Computed values

Cd2(SO4)(OH)2 (space group C2/c), electrons by r2SCAN with spin–orbit coupling → Seebeck coefficient at 900 K and a carrier concentration of 1e+18 cm⁻³ -527 μV/K, Seebeck coefficient at 900 K and a carrier concentration of 1e+19 cm⁻³ -331 μV/K, Seebeck coefficient at 900 K and a carrier concentration of 1e+20 cm⁻³ -150 μV/K
Zr2AgAuZn2 (space group P-6m2), P = 7.5 GPa by DFT (PBEsol) → average volume per atom 16.3 Å³/atom
Hf2PdPt (space group Amm2) by DFT (r2SCAN) → real dielectric function ε1(633 nm) -3.9, imaginary part of the dielectric constant at a wavelength of 633 nm 19
Cu2Be2O5 (space group P1) by DFT (r2SCAN) → density 4.29 g/cm³, signed distance to the hull of all other phases (positive above) 48 meV/atom, cohesive energy Ec 4.91 eV/atom, N(EF) 0.06 per eV per atom
C6H22Br4N2Sn (space group P-1) by r2SCAN+D3(BJ) → formation energy -0.38 eV/atom
AcBi3S6 (space group P21/m), Bi vacancy defect, 2e (0.06, 0.25, 0.16) by r2SCAN+rVV10 with HSE06 band edges (remark: further charges may be stable) → (+3/+1) CTL above the VBM 0.28 eV, (+3/+1) CTL below the CBM 1.76 eV, (+1/−3) CTL above the VBM 0.93 eV, (+1/−3) CTL below the CBM 1.11 eV
CaCoRuO6 (space group P312) by hybrid DFT (HSE06) → largest absolute integrated magnetization in any Ru atomic sphere 0.54 μ_B
beta-K2CO3, O vacancy defect, Wyckoff site 8f, x = 0.17, y = 0.4, z = 0.69, optimal growth conditions for forming this defect by r2SCAN with HSE06 band edges (remark: further charges may be stable) → formation energy (EF = Eg/2) 1.06 eV
MgFe(SeO4)2 (space group I-4m2) by r2SCAN+U → Vzz at the Mg nucleus -0.079 ×10²¹ V/m², electric field gradient asymmetry η at the magnesium nucleus 0.00, unsigned quadrupole coupling constant (QCC) of Mg 0.380 MHz, highest NQR transition frequency for Mg 0.114 MHz, Vzz at the Fe nucleus 21.7 ×10²¹ V/m², electric field gradient asymmetry η at the iron nucleus 0.00
Rh5AuIn4 (space group P4/mmm) by DFT (r2SCAN) → ε2^inter(0.5 eV) 47, ε2^inter(0.75 eV) 36, ε2^inter(1 eV) 33, ε2^inter(1.25 eV) 29, ε2^inter(1.5 eV) 24, ε2^inter(2 eV) 18
Cs3Ce2DyS6 (space group C2/m) by r2SCAN+rVV10 → Ce site magnetic moment without the 4f moments on Dy 0.99 μ_B
Li6AsSb (space group P-6m2) by DFT (PBEsol) → electron effective mass 0.28 m_0
beta-RuP4 (space group P-1) by B3LYP → average volume per atom 16.2 Å³/atom [lab value: volume = 15.44 Å³/atom (diffraction)]
MgIn12Bi6 (space group R-3m) by r2SCAN+rVV10 → C_abs/V of a small sphere in water (400–700 nm) 9.2 μm²/μm³, C_abs/V of a small sphere in water (700–1350 nm) 1.9 μm²/μm³
CoPTe (space group Pmn21) by DFT (r2SCAN) → ε2^inter(0.5 eV) 0.29, ε2^inter(0.75 eV) 0.27, ε2^inter(1 eV) 2.3, ε2^inter(1.25 eV) 7.9, ε2^inter(1.5 eV) 18, ε2^inter(2 eV) 23
Rh2CdHg3 (space group Cmmm), uniaxially strained by +1.5% along [010] by HISS+SOC → DOS within ~0.2 eV of EF 0.238 states/eV per atom, ΔE vs. the undeformed cell 1.337 meV/atom, uniaxial stress σ (positive in tension) 1.556 GPa
AgPdRhO4 (space group Imma) by hybrid DFT (HSE06) → electronic dielectric constant 9.00, refractive index n 3.00, birefringence 0.296, sub-gap reflectivity R 0.250, electronic polarisability 15.0 Å³ per formula unit
Ni3PtSi4 (space group P21/m) by DFT (r2SCAN) → thermal expansion coefficient along the a axis at 300 K 11.5 ppm/°C, linear thermal expansion coefficient αb at 300 K 1.4 ppm/°C, axial thermal expansivity αc at 300 K 15.1 ppm/°C
CsHgBiF6 (space group P312), neutral F self-interstitial, cell size N_atoms = 27 by DFT (PBEsol) → computed largest spacing between adjacent energy levels near the Fermi level 2.933 eV, computed occupied-unoccupied gap 0.115 eV
ZrTiW4Mo6 (space group C2/m) by optPBE-vdW → formation energy -0.06 eV/atom
LiTl2GdCl6 (space group P-1) by r2SCAN+rVV10 → average volume per atom 26.4 Å³/atom
HfTi2Ir3 (space group P4/mmm) by DFT (r2SCAN) → real dielectric function ε1(633 nm) 16, imaginary part of the dielectric constant at a wavelength of 633 nm 26
Cd5SeS4 (space group R3m), Se self-interstitial by hybrid DFT (HSE06) → (+2/+1) CTL above the VBM 0.11 eV, (+2/+1) CTL below the CBM 1.60 eV, (+1/0) CTL above the VBM 0.33 eV, (+1/0) CTL below the CBM 1.38 eV
double perovskite Ba2NiMoO6 by GW (G₀W₀@r2SCAN) → computed lowest direct bandgap 2.98 eV, quasiparticle renormalization factor Z at the VBM 0.66, Z factor at the conduction band edge 0.75
MgLa3Al2 (space group P-3m1) by SOGGA → DOS within ~0.4 eV of EF 0.776 states/eV per atom
PtAu2Zn3 (space group C2/c) by DFT (r2SCAN) → ε2^inter(3 eV) 12, ε2^inter(5 eV) 5.7
Cd2ZnS2Te (space group P3m1), neutral Cd vacancy defect (site 1 of 4), cell size N_atoms = 36 by DSH (remark: doubtful: a missing or small moment may come from starting with too little spin, or none) → total spin moment per cell 0.000 μ_B, maximum local spin moment 0.002 μ_B
Mg3ZnO4 (space group R-3m), uniaxially strained by -0.8% along [1-100] by DFT (PBEsol) → lowest Γ-point phonon frequency excluding acoustic modes (imaginary reported as negative) 123.4 1/cm, orientation-averaged phonon thermal conductivity at 300 K 11.67 W/m-K, κph(300 K) perpendicular to the c axis 14.63 W/m-K, c-axis lattice thermal conductivity at 300 K 5.740 W/m-K, mean κ_lat of the monoisotopic crystal at T = 300 K 12.18 W/m-K
TlCu3S2 (space group C2/m) by DFT (r2SCAN) → electron effective mass mn* (density of states) 0.82 m_0, Nc at 300 K 1.8e+19 cm^-3, energy offset of the second conduction band from the first 0.48 eV, effective mass of a hole (m*h) 0.73 m_0, mdh* 2.7 m_0, NV (300 K) 1.1e+20 cm^-3
Mg2ZrIr3 (space group Cmmm) by DFT (r2SCAN) → average QTAIM charge of Mg 1.62 e, average QTAIM charge of Zr 1.78 e, average QTAIM charge of Ir -1.67 e
AuIn2/AlP(001) interface by r2SCAN with HSE06 band edges (remark: this method failed its lab check) → n-type Schottky barrier 0.95 eV, p-type Schottky barrier 1.31 eV
Hg0.6875Cd0.0625Mg0.25S0.6875Te0.3125/Hg0.0625Zn0.9375Te on ZnTe(110) by HSE06 with spin–orbit coupling → conduction band offset Ec(Hg0.0625Zn0.9375Te) − Ec(Hg0.6875Cd0.0625Mg0.25S0.6875Te0.3125) 1.54 eV, valence band offset Ev(Hg0.6875Cd0.0625Mg0.25S0.6875Te0.3125) − Ev(Hg0.0625Zn0.9375Te) -0.467 eV, computed bandgap of Hg0.6875Cd0.0625Mg0.25S0.6875Te0.3125 0.714 eV, computed bandgap of Hg0.0625Zn0.9375Te 1.78 eV